Calculated properties

We ran r2SCAN meta-GGA on tetragonal barium tungstate and found that its direction-averaged coefficient of linear thermal expansion (CLTE) at 300 K is 11.6 ppm/°C, its direction-averaged linear thermal expansivity at 300 K from a full quasi-harmonic calculation is 12.4 ppm/°C, its thermodynamic Gruneisen parameter (300 K) is 1.13, its thermal pressure coefficient γ_V at 300 K is 2.1 MPa/K, its volumetric expansion from zero-point vibrations relative to the static lattice is 0.54 % of volume and its equilibrium volume at 300 K is 17.05 Å³ per atom. Experiment gives it a linear thermal expansion coefficient of 4.8 10⁻⁶/K (single crystal, in the basal plane, 298.15 to 573.15 K).